Ag₂MnTe₂ (Cc) / r2SCAN / density 6.47 g/cm³ / cohesive energy 2.97 eV/atom
MgSiO2(OH)2 (Pm) / DD-r2SCANH / computed band gap 9.17 eV
indium (In) (Fm3̄m), (001) facet, film thickness 21.6 Å / PBEsol (remark: doubtful: it includes the strain energy of another functional's geometry) / surface energy 0.47 J/m² [experiment: In (phase not stated): mean surface energy = 0.674 J/m² (high temperature, printed temperature unit doubtful)]
cubic cesium potassium antimonide / Pollmann-Büttner model on r2SCAN+rVV10, with the ions' screening / binding energy of the direct exciton with the ions' screening 0.0201 eV / radius of the direct exciton with the ions' screening 28.8 Å
Lu₃SbF₁₂ (R3) / HSE06 / computed band gap 6.72 eV
Rh2AlZn (P4/mmm) / LDA / volume 12.8 Å³ per atom
Cr3AlSi5 (C2) / r2SCAN / net magnetic moment 0.11 μB per atom
MgHf₅OsRh₄ (R3m) / PBE / density 13.06 g/cm³ / energy above competing phases 74 meV/atom / cohesive energy 6.58 eV/atom / states at Fermi level 0.73 per eV per atom
In₂Sn (Fm3̄m) / r2SCAN / formation energy 0.05 eV per atom
BaSrI₄ (Pca2₁) / HSEsol / formation energy -1.95 eV per atom
BaAu2In2 (Pnma) / r2SCAN / net magnetic moment 0.00 μB per atom
LiZnPO4 (R3) / HSE06 / computed least direct gap 6.30 eV
Pd3HgPbSe2 (R-3m) / r2SCAN, from the Fermi surface / mean plasma frequency 3.04 eV
CdTeMoO₆ (P4̄2₁m), 2D sheet, 1L / rev-vdW-DF2 / cleavage energy 0.45 J/m²
YOsCl (P4/nmm), nonmagnetic calculation / PBE / formation energy -0.90 eV per atom
SiAs₂O₄ (P4₂/m) / r2SCAN / volume 20.5 Å³ per atom
Si₂CGe(112̄0) (R3m), film thickness 10.0 Å / PBE (remark: doubtful: it includes the strain energy of another functional's geometry) / surface energy 0.26 J/m²
hcp Y (P63/mmc) / PBEsol / density of states within about 0.2 eV of the Fermi level 1.943 states/eV per atom / mean Fermi velocity 2.592 10⁵ m/s / shear modulus (Hill average) 26.69 GPa / Young's modulus (Hill average) 66.15 GPa / elastic constant C11 76.84 GPa / elastic constant C12 23.54 GPa [experiment: shear modulus = 25.6 GPa (298 K), Young's modulus = 66.3 GPa (derived from other measured elastic data), C11 = 77.9 GPa, C12 = 29.2 GPa (295 K, measured values compiled by Hearmon)]
YSc₂N₃ (I4/mmm), ε_biax = -2.25% in the (110) plane / PBEsol / computed band gap 0.00 eV
RbAg₄In₆ (P6̄m2) / r2SCAN / density of states within about 0.4 eV of the Fermi level 0.305 states/eV per atom
Cd₃HgS₄ (Cm) / PBEsol / density 5.531 g/cm³ / mean distance to the nearest neighbour 2.528 Å / lattice constant a 15.27 Å / lattice constant b 4.141 Å / lattice constant c 7.163 Å / β of the conventional cell 118.0 °
LiFe2P2 (P4mm) / r2SCAN / largest atomic moment 2.35 μB / magnetisation 0.00 T / size of the spin polarisation at Fermi level 0.0 % / lead of parallel spins over the best other order -128 meV per magnetic atom
RbAuSe (Cmcm) / r2SCAN+rVV10 / net magnetic moment 0.00 μB per atom
BaCo₃O₄ (Pmm2) / r2SCAN+U / volume 12.3 Å³ per atom
Al-doped 4H-SiC (N_Al = 10^17 cm⁻³, T_growth = 2200 °C, anion share = 1) / VASP (PBEsol with hybrid band edges) / log10 of the holes per cm³ 15.14 / log10 of the compensating charge per cm³ 15.02 / supersaturation -2.25 eV
rock salt rubidium fluoride / PBEsol / volume 22.1 Å³ per atom [experiment: volume = 22.43 Å³/atom (diffraction)]
CdI2-type hafnium diselenide, ε_biax = +1.5% in the (0001) plane / rev-vdW-DF2 / hole mass (harmonic mean over directions) 0.479 m_e / energy relative to the unstrained cell 4.845 meV/atom / mean in-plane stress, positive in tension 1.997 GPa
gamma titanium aluminide, uniaxially strained by -0.8% along [110] / PBEsol / resistivity at 300 K 19.9 μΩ cm [experiment: unstrained TiAl (phase not stated): resistivity = 48.5 μΩ cm (fused sample)]
ScCrIr₂B₂ (Cmmm) / r2SCAN / largest atomic moment 1.77 μB / magnetisation 0.00 T / size of the spin polarisation at Fermi level 0.0 % / lead of parallel spins over the best other order -14 meV per magnetic atom
CsCl-type NdZn / PBEsol, quasi-harmonic to first order / mean linear thermal expansion at 300 K by PBEsol 13.3 10⁻⁶/K / mean linear thermal expansion from 300 to 1000 K by PBEsol 13.8 10⁻⁶/K / mean Grüneisen parameter at 300 K by PBEsol 1.32
ZrGeTe₄ (Cmc2₁), 2D sheet, 1L / LDA / surface ionization energy 4.86 eV
GaBNP (P3m1), +2.4% biaxial strain in the (0001) plane / HSE06@PBE / computed smallest direct gap 1.198 eV